PBEsol run on InGaAlBN4 in I-4 finished: static dielectric constant = 11.4
PBEsol run on In₃Tl₂Cl₂Br₃ in Cm (remark: doubtful) finished: mean electronic relative permittivity = 6.074, long-wavelength refractive index (mean over directions) = 2.465
MACE-MPA-0 (machine-learned potential) run on Nb7C2N5 in Immm, Immm order with 29% unlike pairs finished: formation energy = -0.83 eV/atom
r2SCAN+rVV10 run on C₂₃H₃₀O₉ in P1 finished: elastic constant (C44) = 5.7 GPa, elastic constant (C55) = 5.9 GPa, elastic constant (C66) = 3.5 GPa, elastic constant (C14) = -1.4 GPa, elastic constant (C15) = 1.6 GPa, elastic constant (C16) = -3.5 GPa
PBE0 run on PtS in P42/mmc finished: theoretical band gap = 2.38 eV; vs observed: band gap 0.64 eV (tetragonal, B17, polycrystal, thermal gap, p-type)
r2SCAN run on PdCoRe₆ in P6̄m2 finished: interband ε2 (0.5 eV) = 92, interband ε2 (0.75 eV) = 61, interband ε2 (1 eV) = 43, interband ε2 (1.25 eV) = 38, interband ε2 (1.5 eV) = 35, interband ε2 (2 eV) = 28
r2SCAN+U run on MnO2 in Pbcn finished: volume = 9.1 Å³/atom; vs observed: MnO2 (P42/mnm): volume 9.25 Å³/atom (diffraction)
r2SCAN run on Sn₄La₃Ca₂ in P2₁/c finished: electrons per atom (filled shells, La 5d) = 2.1, band centre from the Fermi level (filled shells, La 5d) = -1.96 eV, electrons per atom (filled shells, La 4f) = 0.1, band centre from the Fermi level (filled shells, La 4f) = -1.28 eV, electrons per atom (filled shells, Sn 5s) = 1.4, band centre from the Fermi level (filled shells, Sn 5s) = -7.13 eV
r2SCAN run on MnCr₃W₂ in R3̄m finished: mean Bader charge (W) = -0.05 e, mean Bader charge (Cr) = 0.08 e, mean Bader charge (Mn) = -0.13 e
r2SCAN run on Ta4RuRh5 in P-1 finished: permittivity at 633 nm (ε1) = 8.7, permittivity at 633 nm (ε2) = 31
r2SCAN run on Ti4Ga5Sn in P4/m finished: field gradient Vzz (Ti) = 2.61 ×10²¹ V/m², field gradient's asymmetry (Ti) = 0.97, quadrupole coupling size (Ti) = 15.6 MHz, highest NQR line (Ti) = 3.00 MHz, field gradient Vzz (Sn) = -13.2 ×10²¹ V/m², field gradient's asymmetry (Sn) = 0.00
r2SCAN with HSE06 band edges run on wolframite-type scandium tantalate in P2/c, Oᵢ finished: zero phonon line (hole capture at charge -1) = 2.97 eV, relaxation energy (hole capture at charge -1) = 2.15 eV